DFT results

Fr2NaInAs2 (Ibam) by r²SCAN+rVV10 => hull distance 0.0 meV atom⁻¹, mass density 6.01 g/cm^3, formation energy with SOC -0.656 eV/atom
YMgSn (Pnma) by DFT (r2SCAN) => mean Y Bader volume 19.2 Å^3, mean Mg Bader volume 8.2 Å^3, mean Sn Bader volume 48.8 Å^3
Ac<sub>2</sub>CdZrO<sub>6</sub> (P2<sub>1</sub>/c) by r²SCAN+SOC => spin splitting ΔE<sub>VB</sub> 0.00 meV, linear spin-splitting coefficient for holes 0.00 eV Å, spin-orbit-induced spin splitting in the conduction band 0.00 meV, CB spin-splitting coefficient α 0.00 eV Å
orthorhombic MgB<sub>7</sub>(010)/tetragonal CuInS<sub>2</sub>(101) interface by r²SCAN+rVV10 with HSE06 band edges => valence band step from CuInS<sub>2</sub> to MgB<sub>7</sub> -0.122 eV, conduction band step from CuInS<sub>2</sub> to MgB<sub>7</sub> 0.843 eV
Ba<sub>4</sub>ScU<sub>3</sub>O<sub>12</sub> (C2/m) by r²SCAN+U => total spin magnetization with SOC 4.72 μB per formula unit
In<sub>2</sub>Au<sub>6</sub>SnSb (Pmm2) by PET-MAD-S 1.6 (machine-learned potential) => isotropic shear modulus μ (Hill approximation) 16.94 GPa, modulus of elasticity (Hill average) 47.56 GPa, highest phonon frequency at q = 0 for the cell used in the calculation 162.8 1/cm, mixing energy relative to InAu<sub>3</sub>Sn and InAu<sub>3</sub>Sb in the Pmmn structure -1.255 meV atom⁻¹, Poisson's ratio (Hill) 0.404, longitudinal wave velocity of the polycrystalline aggregate 2.857 km s⁻¹
MgSnVCl<sub>6</sub> (P-31c) by r²SCAN+U => mean energy of the filled chlorine 3p states measured from the valence band edge -3.59 eV
BeZnGeSiAs<sub>4</sub> (I-4) by DFT (r2SCAN) => formation energy per atom -0.3 eV/atom
Pb<sub>4</sub>MgTi<sub>2</sub>WO<sub>12</sub> (I4/mmm) by hybrid DFT (HSE06) => calculated VBM–CBM gap 3.1 eV
CoSnF<sub>6</sub> (R-3) by r²SCAN+U => volume 13 Å^3/atom [experimental value: volume = 13.65 Å³/atom (diffraction)]
Mg4Cu2Ga5 (P2/m) by DFT (r2SCAN) => reflectance (λ = 450 nm) 77 %, reflectance (λ = 550 nm) 81 %, reflectance (λ = 633 nm) 79 %, reflectance (λ = 650 nm) 79 %
WMo<sub>2</sub>Cr (F-43m) by DFT (r2SCAN) => ε<sub>1</sub> at 633 nm 5.2, imaginary relative permittivity (2nk) at 633 nm 30
MgSnTeO<sub>6</sub> (P-31c), for T = 600 K by DFT (r2SCAN) => a-axis phonon thermal conductivity κ<sub>ph</sub> 8.7 W/m·K, lattice thermal conductivity along [010] 8.7 W/m·K, phonon thermal conductivity parallel to c 11 W/m·K
ordered W<sub>0.25</sub>Mo<sub>0.75</sub>Se<sub>0.5</sub>S<sub>1.5</sub> (P-6m2) by DFT (r2SCAN) => powder SHG coefficient 1.30 pm/V, largest second-harmonic generation d coefficient for all-parallel polarisations 1.88 pm/V, Miller's ratio 0.001 pm/V
Fe<sub>2</sub>Ni<sub>8</sub>Ge (C2/m) by DFT (r2SCAN) => net magnetic moment μ 0.9 Bohr magnetons per atom
AuAg (P-6m2) by RPA@r²SCAN => formation energy per atom 0.0 eV/atom [experimental value: Ag0.5Au0.5 (alloy, Fm-3m): formation enthalpy = -0.95 kcal/mol (solid solution)]
ScNiSi<sub>3</sub> (Cmmm) by DFT (r2SCAN) => 3d-projected electron count per Sc site in the occupied bands 2.0, Sc 3d-band center vs. E<sub>F</sub> (occupied states) -2.36 eV, 3d-projected electron count per Ni site in the occupied bands 8.9, Ni 3d-band center vs. E<sub>F</sub> (occupied states) -3.19 eV, 3p-projected electron count per Si site in the occupied bands 2.9, Si 3p-band center vs. E<sub>F</sub> (occupied states) -4.21 eV
La<sub>2</sub>O<sub>2</sub>(CO<sub>3</sub>) (Cmcm) by DFT (r2SCAN) => electron effective mass along the a axis 1.1 m_e, electron effective mass along b 1.2 m_e, electron effective mass m<sub>e</sub>* along the c direction 3.9 m_e
C<sub>12</sub>H<sub>14</sub>O<sub>6</sub> (P2<sub>1</sub>/c) by r²SCAN+rVV10 shifted to the HSE06 gap => photon energy at which the direct absorption coefficient reaches 1 μm⁻¹ 3.21 eV, calculated absorption onset relative to the band gap 0.04 eV, photon energy at which the direct absorption coefficient reaches 10 μm⁻¹ 3.21 eV, direct absorption coefficient at 589 nm 0.00 per μm, ideal solar cell efficiency for a 0.5 μm thick absorber with direct absorption only 1.8 %
half-Heusler TiPtSn, temperature: 300 by hybrid DFT (HSE06) => BTE-predicted c-direction phonon thermal conductivity κ<sub>ph</sub> at 300 K in HSE06 19.94 W/m·K
TiFe3Co4 (Pmmm) by DFT (r2SCAN) => plasma energy 4.04 eV, root mean square (RMS) electron velocity on the Fermi surface 4.61 ×10⁵ m/s, ρ<sub>0</sub> × λ 15.4 ×10⁻¹⁶ Ω m², smallest principal plasma frequency 3.43 eV, largest principal plasma frequency 4.50 eV, ρ<sub>0λ</sub> along the best axis 13.3 ×10⁻¹⁶ Ω m²
Mn<sub>3</sub>CrO<sub>6</sub> (R-3) by r²SCAN+U => 11 component of the elastic stiffness tensor in Voigt notation 328 GPa, 12 component of the elastic stiffness tensor in Voigt notation 127 GPa, 13 component of the elastic stiffness tensor in Voigt notation 143 GPa, 33 component of the elastic stiffness tensor in Voigt notation 289 GPa, 44 component of the elastic stiffness tensor in Voigt notation 104 GPa, 14 component of the elastic stiffness tensor in Voigt notation -10.3 GPa
GdH<sub>3</sub> (P6<sub>3</sub>/mmc) by hybrid DFT (HSE06) => calculated VBM–CBM gap 0.0 eV [experimental value: GdH3 (P-3c1): optical gap = 2.55 eV (at an unstated temperature, by optical transmission, on a film)]
Fe<sub>2</sub>Pd<sub>8</sub>In (C2/m) by DFT (r2SCAN) => mean Fe Bader volume 10.7 Å^3, mean Pd Bader volume 16.1 Å^3, mean In Bader volume 14.7 Å^3